Simulation summary

Task: estimate the r²SCANh result for AlMgPSe in Pmn2₁.
Answer: calculated band gap 3.32 eV

Task: estimate the DFT-HSE06 result for PtK₂Se₂ in Immm.
Answer: calculated band gap 1.98 eV

Task: estimate the VASP (PBEsol with hybrid band edges) result for WS₂–WSe₂ mixed crystal with 12% WSe₂ and Nb impurities at a density of 10^20.6 cm⁻³ (growth conditions: 1000 °C, anion share 0.75).
Answer: log10 of the free hole concentration p in cm⁻³ 20.60, acceptor energy level 0.181 eV and solute supersaturation Δμ 0.107 eV

Task: estimate the DFT-PBE result for L10 PdNi.
Answer: volume per atom 13.3 Å^3/atom

Task: estimate the DFT-PBEsol result for GaInZn₃O₆ in R3m (+3.6% biaxial strain in the (0001) plane, other dimensions held).
Answer: average distance from each atom to its closest neighbor 2.010 angstrom, minimum first-shell coordination distance d_min of In 2.239 angstrom and distance from indium to the furthest atom in its first coordination sphere 2.244 angstrom

Q: What does DFT-HSE06 give for Cs₂P₄S₁₁ in P1?
A: The calculated direct band gap is 3.29 eV.

Task: estimate the r²SCAN+D4 result for CNBr in Pmmn.
Answer: heat of formation 0.51 eV/atom
Experiment gives it a formation enthalpy of 33.58 kcal/mol (298 K).

Task: estimate the DFT-r2SCAN result for CrTi₂H₆ in Fm3̄m.
Answer: D_calc 4.23 g/cc, E_hull (compound itself excluded from the hull) 91 meV per atom, cohesive energy (E_coh) 3.26 eV/atom and electronic density of states at the Fermi level N(EF) 0.29 per eV per atom

Task: estimate the r²SCAN+U result for VMn₂SbO₆ in R3̄ (remark: the magnetic order is undecided).
Answer: maximum local magnetic moment 4.18 Bohr magnetons, spontaneous magnetization 0.00 T and absolute value of the spin polarization at EF 0.0 %

Task: estimate the GFN1-xTB (tight binding) result for InB₃N₄ in P4̄3m.
Answer: volume per atom 8.2 Å^3/atom

Q: What does r²SCAN+rVV10 give for MnBr₃ in R3?
A: The E_hull (compound itself excluded from the hull) is 21 meV per atom.

Task: estimate the r²SCAN+D4 result for PH2Cl in Pnma.
Answer: D_calc 1.67 g/cc and E_hull (compound itself excluded from the hull) 98 meV per atom

Task: estimate the HSEsol result for In4P3As in I-42m (on the lattice of In4P3Sb).
Answer: calculated Eg^dir 0.748 eV

Task: estimate the r²SCAN+rVV10 result for Li2SrNi2N2 in Cmmm.
Answer: maximum directional plasma frequency ωp,max 7.80 eV and plasma frequency anisotropy (ωp,max − ωp,min) 6.36 eV

Q: What does DD-r²SCANH with spin-orbit coupling give for K2NiF4-type CdCs₂Cl₄ in I4/mmm?
A: The offset of the lowest direct gap above the band gap computed with DD-r²SCANH is 0.47 eV.

Task: estimate the DFT-PBEsol result for NaNCO in R3m (at 7.5 GPa).
Answer: C44 -30.41 GPa

Task: estimate the DFT-r2SCAN result for the (111) surface plane of CdPd₂Zr in Fm3̄m.
Answer: surface energy per unit area 1.57 J/m^2

Q: What does DFT-r2SCAN give for δ-TiN?
A: The volume per atom is 9.5 Å^3/atom.
When it is measured, the volume is 9.49 Å³/atom (diffraction).

Task: estimate the DFT (LDA) result for Nb in Im-3m (-1.5% biaxial strain in the (001) plane).
Answer: volume per atom 17.0 Å^3/atom
Experimentally, unstrained Nb (Im-3m) has a volume of 17.98 Å³/atom (diffraction).

Task: estimate the r²SCAN+rVV10 result for C₆H₁₆NBr in P2₁.
Answer: D_calc 1.44 g/cc, E_hull (compound itself excluded from the hull) 50 meV per atom and cohesive energy (E_coh) 4.01 eV/atom

Q: What does DFT-PBEsol give for O substituting for F in SrHF in I-4m2 (under +0.75% of biaxial strain in the (001) plane, 1 in 8)?
A: The a is 4.112 angstrom, the c is 5.687 angstrom, the average distance from the dopant site to its 4 nearest neighbors is 2.440 angstrom and the relative variation of the volume per atom is -0.729 %.

Q: What does a learned potential, harmonic, on a structure that the potential relaxed and DFT didn't give for Ag₂CaGe₂ in I4/mmm (element: Ca)?
A: The lowest Γ-point optical phonon frequency from a machine-learned potential (negative if imaginary) is 72 cm⁻¹, the ω_max(Γ) (MLIP, no LO-TO splitting) is 255 cm⁻¹, the minimum phonon frequency over cell-doubling q-points with a machine-learned interatomic potential (negative values denote imaginary frequencies) is 51 cm⁻¹, the wavenumber of the largest imaginary mode from a machine-learned force field (written as negative, 0 if absent) is 0 cm⁻¹, the maximum phonon frequency (machine-learning potential) is 266 cm⁻¹ and the mean phonon frequency ⟨ω⟩ (MLIP) is 131 cm⁻¹.

Task: estimate the DFT-r2SCAN result for ZnP2O6 in P1.
Answer: high-frequency dielectric constant ε∞ (r2SCAN) 2.22

Task: estimate the r²SCAN+rVV10 result for Cd₂CuO₂Cl₂ in I4/mmm.
Answer: maximum local magnetic moment 0.52 Bohr magnetons, spontaneous magnetization 0.00 T and energetic preference for ferromagnetism over the lowest-lying alternative ordering -101 meV per magnetic atom